Computed values

Ru4Ir3 [P63/m], (0001) surface by RPBE (remark: on (0001), next to Ir and Ru) → barrier to splitting adsorbed N2 in RPBE 2.03 eV, barrier to splitting gaseous N2 in RPBE 1.76 eV, energy of N2's fragments side by side in RPBE 0.86 eV, transition-state energy for splitting N2 in RPBE 1.764 eV
rock-salt ScBi [Fm-3m] by r2SCAN → plasma energy 2.5 eV, root mean square Fermi speed 0.65 ×10⁶ m/s, states of both spins at Fermi level 0.15 per eV per atom, electron phonon coupling lambda 0.10, transport electron phonon coupling 0.11, phonon energy below which half of the transport coupling lies 23 meV
H3BOF4 [P-1], at 1.5 GPa by r2SCAN+D4 → volume 8 Å³/atom; vs experimental value: H3BOF4 (P-1) at ambient pressure: volume = 9.84 Å³/atom (diffraction)
Mn4Ta2O9 [#165] by r2SCAN+U → net magnetic moment 0.0 μB/atom
wurtzite zinc selenide [#186], Zn vacancy hopping, ion charge: 2, path: the easiest by HSE06 on a learned potential's paths → migration barrier 1.25 eV
CdTe(110)/BiOCl(001) interface by r2SCAN+rVV10 with HSE06 band edges → valence offset (film less substrate) 2.75 eV, conduction offset (film less substrate) 0.681 eV
AcC2 [#139] by r2SCAN → plasma frequency 5.58 eV, rms Fermi velocity 8.41 ×10⁵ m/s, resistivity times mean free path 14.1 ×10⁻¹⁶ Ω m², lowest plasma frequency 5.20 eV, highest plasma frequency 6.26 eV, resistivity times mean free path along best axis 11.3 ×10⁻¹⁶ Ω m²
RuPt2Al3 [#123] by r2SCAN → volume 14 Å³/atom
Cu2RuTe3 [C2/m] by r2SCAN+rVV10 → volume 22 Å³/atom
KZnAs [#194] by r2SCAN+rVV10 shifted to the HSE06 gap → theoretical onset above band gap 0.02 eV, onset of direct absorption at 10 per μm 1.94 eV, direct absorption at 589 nm 13 per μm, efficiency of an ideal solar cell 0.5 μm thick by direct absorption 31.9 %
amorphous Sb27As18Se55 by r2SCAN with HSE06's shift (remark: a learned potential made the glass; this method failed a lab check: Tauc gap, between like materials) → theoretical Tauc gap 1.291 eV
IrSi on CdSe(0001) by r2SCAN with HSE06 band edges (remark: this method failed a lab check: a barrier's change between two contacts on one III–V crystal; this method failed a lab check: a barrier's change between two nitrides or other such compounds on Si or Ge) → electron barrier 0.01 eV, hole barrier 1.41 eV
Rb2MgTe2 [Ibam] by r2SCAN+rVV10 shifted to the HSE06 gap → onset of direct absorption at 1 per μm 3.40 eV, theoretical onset above band gap 0.29 eV, onset of direct absorption at 10 per μm 4.04 eV, direct absorption at 589 nm 0.00 per μm, efficiency of an ideal solar cell 0.5 μm thick by direct absorption 1.6 %
TiTaCr2C4 [R-3m] by PBEsol+DMFT → largest lasting moment of a d shell in the paramagnet 0.721 μB, largest instantaneous moment of a d shell 2.014 μB, mass enhancement of the quasiparticles 1.668
BaCa2In6O12 [P-6], electrons by r2SCAN + SOC → highest power factor over relaxation time (300 K) 2.2 ×10¹⁰ W/(m K² s), highest power factor over relaxation time (600 K) 6.0 ×10¹⁰ W/(m K² s), highest power factor over relaxation time (900 K) 11 ×10¹⁰ W/(m K² s)
BaGeTeO6 [#149] by r2SCAN → bulk modulus 106 GPa
NaCaB5O9 [#14] by r2SCAN → electrons per atom (filled shells, B 2p) 1.1, band centre from the valence band top (filled shells, B 2p) -4.91 eV, electrons per atom (filled shells, O 2p) 5.0, band centre from the valence band top (filled shells, O 2p) -2.86 eV
LaPtCuSn2 [I-4m2] by r2SCAN → electrons per atom (filled shells, La 5d) 2.1, band centre from the Fermi level (filled shells, La 5d) -2.15 eV, electrons per atom (filled shells, La 4f) 0.2, band centre from the Fermi level (filled shells, La 4f) -1.70 eV, electrons per atom (filled shells, Pt 5d) 9.1, band centre from the Fermi level (filled shells, Pt 5d) -3.37 eV
Pb3SeTe2 [#139], 3 GPa by HSE06 → theoretical smallest direct gap 0.687 eV
Zn2SnSeS3 [#8] by SOGGA11 → mean electron effective mass 0.28 m_e
ordered Cd0.75Zn0.25Se [#215] by r2SCAN and r2SCAN+rVV10 (remark: signs depend on the cell's orientation) → electrons' part of the Pockels coefficient (r41) -2.84 pm/V
Ga2Hf5N3 [#166] by r2SCAN → field gradient Vzz (Ga) -14.6 ×10²¹ V/m², field gradient's asymmetry (Ga) 0.00, quadrupole coupling size (Ga) 60.4 MHz, highest NQR line (Ga) 30.2 MHz
Ra3Mn2O8 [#166] by r2SCAN+U shifted to the HSE06 gap → refractive index at long wavelengths 2.00, electronic permittivity 4.00, refractive index at 589 nm 2.06, birefringence at long wavelengths 0.030, birefringence at 589 nm 0.034, Abbe number 22
Ti5O9 [#1] by r2SCAN+U and HSE06 → largest longitudinal e 1.65 C/m², largest longitudinal d 6.8 pC/N, largest shear d 12.8 pC/N, size of hydrostatic d 3.3 pC/N, largest longitudinal g 23.7 mV m/N, largest thickness coupling k2 3.2 %
Ti8Bi2Te [#12] by r2SCAN → states at the Fermi level 0.62 per eV per atom
FeGe(OH)6 [P1] by PBE+D3 (remark: D3 may have made this false) → volume 8 Å³/atom
Sc2CoNi2Si [#63] by r2SCAN → net magnetic moment 0.0 μB/atom
YBi2 [Pnma] by r2SCAN+rVV10 → nearest neighbours (Bi–Bi) 3.19 Å, nearest neighbours (Y–Bi) 3.22 Å
Na4FeO4 [P-1], (001) surface, ending in Na over O by r2SCAN+U → moment within spheres of topmost atoms (Fe) 3.04 μB
Y2MgTe4 [C2/m], at 600 K by r2SCAN+rVV10 → lattice thermal conductivity within one 100 nm grain (a) 0.75 W/(m K), lattice thermal conductivity within one 100 nm grain (b) 1.2 W/(m K), lattice thermal conductivity within one 100 nm grain (c) 0.87 W/(m K)
Na2LiVBr6 [#146] by r2SCAN+U+rVV10 → field gradient Vzz (Li) 0.00 ×10²¹ V/m², field gradient Vzz (V) 7.03 ×10²¹ V/m², field gradient's asymmetry (V) 0.00, quadrupole coupling size (V) 8.84 MHz, highest NQR line (V) 1.89 MHz
barium fluorapatite (Ba5(PO4)3F) by HSE06 → theoretical least direct gap 7.04 eV